Formula	Space group	Case	Method	Result	measured
Cu2CdCl4	P-42m, #111	-	PET-OMAD-S (machine-learned potential)	lowest optical phonon at the zone centre (negative if imaginary) 42.01 cm⁻¹	-
BaMg2AgAu4	R-3m, #166	-	r2SCAN	elastic constant (C11) 94.8 GPa; elastic constant (C12) 54.8 GPa; elastic constant (C13) 38.3 GPa; elastic constant (C33) 91.5 GPa; elastic constant (C44) 19.9 GPa; elastic constant (C14) -12.9 GPa	-
ScAuO2	R-3m, #166	-	vdW-DF2	mean electron effective mass 0.59 m_e	-
TiPdAgIn	F-43m	-	r2SCAN	volume 17.1 Å³/atom	-
Ta2Se	P4/nmm	-	r²SCAN+rVV10	percent change of axes for 1 percent of volume (a) 0.11; percent change of axes for 1 percent of volume (c) 0.78	-
V6MoMn5	Immm, #71	-	r2SCAN	mean Bader charge (V) 0.62 e; mean Bader charge (Mo) -0.83 e; mean Bader charge (Mn) -0.57 e	-
rock-salt ErAs(100)/tetragonal ZrAl3(001) junction	-	-	r²SCAN+rVV10	work of separation 2.19 J/m²; shortest distance across 2.71 Å; contact potential -0.134 eV	-
Al2S3 (aluminum sulfide)	Cc, #9	-	r²SCAN+rVV10	density 2.33 g/cm³; cohesive energy 4.59 eV/atom	Al2S3 (P61): cohesive energy 4.59 eV per atom (heats of formation); Al2S3 (wurtzite, P63mc): density 2.55 g/cm³
In4AlBi5	I-4, #82	-	PBEsol	volume 36.6 Å³/atom	-
Li2SrCu2Sb2	R-3m, #166	-	HSE06	computed band gap 0.00 eV	-
scheelite-type calcium molybdate	I41/a, #88	ε_biax = -1% in the (001) plane	HSE06@PBE	computed smallest direct gap 5.218 eV	unstrained CaMoO4 (tetragonal scheelite, I41/a): band gap 4.5 eV (single crystal, optical absorption)
Cs3RbRu2O8	P-3m1, #164	-	r2SCAN	electron mass (in the ab plane) 14 m_e	-